Pb3ZrTi2O9 (Cm), N_O, Wyckoff 4b, (x, y, z) = (0.2, 0.25, -0.03) | r2SCAN with HSE06 band edges | charge-state transition level (3+/2+) under the CBM: 2.99 eV | charge-state transition level (2+/-) referenced to the VBM: 0.88 eV | charge-state transition level (2+/-) under the CBM: 2.51 eV
BiHfIrO6 (P-31c) | r²SCAN | number of electrons in occupied 6s states per Bi atom: 1.8 | Bi 6s-band center vs. EF (occupied states): -9.03 eV | number of electrons in occupied 6p states per Bi atom: 1.2 | Bi 6p-band center vs. EF (occupied states): -5.05 eV | number of electrons in occupied 5d states per Hf atom: 1.7 | Hf 5d-band center vs. EF (occupied states): -4.76 eV
TbVO4 (I41/amd) | RPBE | cell parameter a: 7.309 Å | c: 6.375 Å [experiment: a = 7.15, c = 6.31 Å (diffraction)]
Ir2CoPdSi2 (P3m1), (0001) in-plane biaxial strain of -3% | r²SCAN | out-of-plane strain ε⊥ for the (0001) orientation: 4.989 %
SrRu(BO3)2 (R-3) | r²SCAN | shear modulus G: 46.2 GPa | modulus of elasticity: 123 GPa | Poisson's ratio σ: 0.33 | density ρ: 4.43 g/cc | bulk modulus (K): 114 GPa | Ranganathan–Ostoja-Starzewski anisotropy index: 2.4
YCrCl6 (C2) | r2SCAN+U+rVV10 | first-neighbor distance r(Cr–Cl): 2.36 Å | first-neighbor distance r(Y–Cl): 2.63 Å
Y2MgS4 (Cmc2_1) | r²SCAN | Vzz(Mg): -0.60 ×10²¹ V/m² | asymmetry parameter of the electric field gradient at Mg: 0.25 | Mg quadrupolar coupling magnitude: 2.90 MHz | frequency of the uppermost Mg NQR line: 0.859 MHz
Sr2CuZn5 (Cmcm) | r²SCAN | average net Bader charge per Sr atom: 1.34 e | average net Bader charge per Cu atom: -0.76 e | average net Bader charge per Zn atom: -0.38 e
a-HfMgOx (Hf:Mg = 58:42) | r2SCAN+rVV10 (remark: a learned potential made the glass) | amorphous limit of thermal conductivity (Cahill–Pohl) at 300 K: 1.0 W/(m·K) | Cahill-Pohl minimum thermal conductivity at high temperature: 1.1 W/(m·K) | longitudinal sound speed cL: 5.14 km s⁻¹ | shear wave speed: 2.71 km s⁻¹
KYCuBr6 (C2) | HSE | magnitude of the largest Cu magnetic moment within atomic spheres: 0.59 μB
Hf2(CN2)N2 (P-3m1) | r2SCAN+rVV10 | V/N: 12.2 Å^3/atom
tantalum oxynitride (100) (P2_1/c)/hafnium oxide (100) (Pca2_1) junction | r2SCAN+rVV10 with HSE06 band edges | VBO (TaON − HfO2): 1.31 eV | CBO (TaON − HfO2): -1.66 eV
Ba2WS5 (I4mm) | HSE06 with spin–orbit coupling | intrinsic Seebeck coefficient along the a axis at 600 K: 69 μV K⁻¹ | intrinsic Seebeck coefficient along the a axis at 900 K: 27 μV K⁻¹ | Seebeck coefficient along c at zero doping and T = 600 K: -191 μV K⁻¹ | Seebeck coefficient along c at zero doping and T = 900 K: -182 μV K⁻¹
ErNiIn (P-62m) | r²SCAN | ΔHf: -0.57 eV atom⁻¹
W2MoSnC4 (P3m1) | PET-OMat-S (machine-learned potential) | bulk modulus K: 187 GPa
Ag3In8Ga (Pm-3m) | r²SCAN | Vzz(In): 1.61 ×10²¹ V/m² | asymmetry parameter of the electric field gradient at In: 0.00 | In quadrupolar coupling magnitude: 30.1 MHz | frequency of the uppermost In NQR line: 5.01 MHz | Vzz(Ga): 0.00 ×10²¹ V/m²
KTlIn2Br4 (P2/m) | HSE | calculated smallest direct gap: 2.31 eV | calculated E_gap with SO coupling: 2.14 eV | calculated minimum vertical band gap in the presence of SOC: 2.14 eV
YF3 (P-3c1) | HSE | calculated smallest direct gap: 10.02 eV | calculated E_gap with SO coupling: 10.01 eV
Tl3PS4 (Pnma) | r2SCAN+rVV10 | bulk modulus K: 23 GPa
Hf4Co2NiPd (Pmm2), 2/2 SL | r²SCAN | density of states within about 0.4 eV of the Fermi energy: 0.700 states/eV per atom
Mo3S4Se2 (Cm) | HSE06+D3 | calculated smallest direct gap: 1.913 eV
SnS2 (P2_1/c) | TPSSh | calculated smallest direct gap: 2.611 eV [experiment: SnS2 (P-3m1): smallest direct gap 2.88 eV (optical measurement)]
LiBaMg2AlSi3O10F2 (P1) | HSE | calculated smallest direct gap: 6.36 eV | calculated E_gap with SO coupling: 6.32 eV
MgHfCuZn (110) surface (F-43m), d_slab = 6.7 Å | r2SCAN+SOC | density of states within about 0.2 eV of the Fermi energy: 0.713 states/eV per atom